DFT results

BeSiP2 (Pna21); DFT-HSE06; calculated band gap: 1.88 eV
BaPbS2 (Pm); r2SCAN+rVV10; E_f: -1.55 eV atom⁻¹
BaCrH4 (P4/mmm); DFT-r2SCAN; density: 4.42 g/cm^3; energy relative to competing phases: 116 meV atom⁻¹; cohesive energy (E_coh): 2.78 eV atom⁻¹; density of states at the Fermi level: 0.23 per eV per atom
Hf2V3Zn (P63/mmc); DFT-r2SCAN; density: 9.64 g/cm^3; energy relative to competing phases: 25 meV atom⁻¹; cohesive energy (E_coh): 4.78 eV atom⁻¹; density of states at the Fermi level: 0.85 per eV per atom
SnGeS2 (Pmn21); r2SCAN+rVV10; density: 4.67 g/cm^3; energy relative to competing phases: 24 meV atom⁻¹; cohesive energy (E_coh): 3.81 eV atom⁻¹
rock-salt NTh; DFT-r2SCAN; magnetization M: 0.00 μ_B/atom
epsilon-NTa (P-62m), 3 GPa; DFT-r2SCAN; ab-plane electron-phonon resistivity at 300 K: 10.75 μΩ-cm; phonon-induced electrical resistivity in the c direction at 300 K: 11.12 μΩ-cm; electron-phonon coupling constant λ: 0.113; electronic mean free path at T = 300 K: 34.83 nm [measured: NTa (ε, P-62m) at ambient pressure: resistivity 128 μΩ cm]
BaCrO3 (P4/mbm); r2SCAN+U; maximum local moment m_max: 1.69 μB; saturation magnetic polarisation J_s: 0.00 T; lowest energy among non-FM spin configurations, referenced to FM: -53 meV per magnetic atom
CoNb4Si (P4/mcc); DFT-r2SCAN; mean atomic volume: 15.9 Å3/atom
NaO3Ru (Im-3); DFT-r2SCAN; mean atomic volume: 10.8 Å3/atom
NaZnZr2F11 (C2/m); PET-MAD corrected by r2SCAN, by classical dynamics (remark: an upper limit); log D_tr (or upper bound) for F in the ideal lattice from DFT-corrected MLIP MD at T = 800 K: -8.52 cm²/s; log F-ion conductivity (or upper bound) of the defect-free crystal at 800 K: -3.36 log₁₀ of S/cm
cubic CZr2; r2SCAN, from the optical spectrum; plasma frequency of the Drude term: 2.89 eV
1T-LiS2Ti (P-3m1); DFT-PBEsol; intrinsic resistivity at 300 K: 77.3 μΩ-cm
FSb2SeSr (P21/m); r2SCAN+rVV10; E_f: -1.69 eV atom⁻¹
Na4PtRuSb4 (C2/m), +1.5% uniaxial deformation along [010]; DFT-PBE; calculated band gap: 0.00 eV
Cu2MgY2 (P4/mbm); r2SCAN, for the best-conducting or the mean polarisation; lowest plasmon resonance energy (max-conductivity or avg. polarization): 12.58 eV
MoPd3 (I4/mmm); PET-MAD-S 1.6 (machine-learned potential); lowest optical phonon frequency at Γ (imaginary shown as negative): 129.9 cm^-1
calcite (CCaO3), -1.5% uniaxial deformation along [0001]; DFT-PBEsol; lowest optical phonon frequency at Γ (imaginary shown as negative): 94.58 cm^-1; average lattice thermal conductivity at 300 K: 3.089 W/mK; in-plane (⊥ c) lattice thermal conductivity at 300 K: 3.067 W/mK; lattice thermal conductivity κ_L along c at 300 K: 3.133 W/mK; κ_l,avg (300 K, no isotope scattering): 3.098 W/mK [measured: unstrained CCaO3 (R-3c): thermal conductivity 3.2 W/(m K) (313 K, Colora Thermoconductometer); unstrained CCaO3 (calcite, R-3c): thermal conductivity 4.646 W/(m K) (in the basal plane), thermal conductivity 5.4 W/(m K) (single crystal, along c, 273 K)]
ZrPtGe (F-43m), -1% biaxial strain in the (111) plane; DFT-PBEsol; B_0: 168 GPa
ordered Sc0.5In0.5N (R-3m), (10-10)-plane biaxial strain: -2.4%; DFT-PBEsol; mean atomic volume: 11.5 Å3/atom
C3MnS (Pmm2); r2SCAN+rVV10; maximum local moment m_max: 3.88 μB; saturation magnetic polarisation J_s: 0.00 T; absolute spin polarisation at the Fermi level: 0.0 %; lowest energy among non-FM spin configurations, referenced to FM: -582 meV per magnetic atom
NdSbTe3Y (P4/nmm); r2SCAN+rVV10 (remark: 4f moments left out); magnetization M: 0.00 μ_B/atom
Cu3Au-type MnNi3, -2% uniaxial deformation along [111]; MACE-MPA-0 (machine-learned potential); energy difference ΔE with respect to the unstrained lattice: 4.541 meV atom⁻¹; uniaxial stress (tension positive): -6.396 GPa
Ba3GeO5 (I4/mcm); DFT-PBE; mean atomic volume: 17.8 Å3/atom
Sr3GeN (Pm-3m); DFT-r2SCAN; mean atomic volume: 27.3 Å3/atom
N4Nb3O2Rb (P-1); r2SCAN+rVV10; E_f: -1.64 eV atom⁻¹
NbMo (Pm-3m), 1 + 1 superlattice; DFT-PBEsol; polycrystalline longitudinal sound velocity: 6.003 km/s; transverse elastic wave velocity in the polycrystal: 2.985 km/s; θ_D from elastic constants: 393.2 K [measured: Nb0.5Mo0.5 (alloy, bcc, Im-3m): Debye temperature 380 K (calorimetric)]
CoFe2O4 (R3m); DFT-r2SCAN; mean atomic volume: 10.4 Å3/atom
Co2HgS2 (I4/mmm); DFT-PBE; mean atomic volume: 22.7 Å3/atom
BaH2N2Ra (P4mm); DFT-r2SCAN; magnetization M: 0.00 μ_B/atom
AlCu2Ti (Fm-3m); DFT-r2SCAN; density of electronic states g(E) within roughly 0.2 eV on either side of the Fermi level: 0.394 states/eV per atom; average v_F: 5.396 10⁵ m/s
ordered Ga0.25Al0.75N (P-4m2), under uniaxial strain of +3% in the [001] direction, other dimensions fixed; DFT-PBEsol; lowest optical phonon frequency at Γ (imaginary shown as negative): 178.0 cm^-1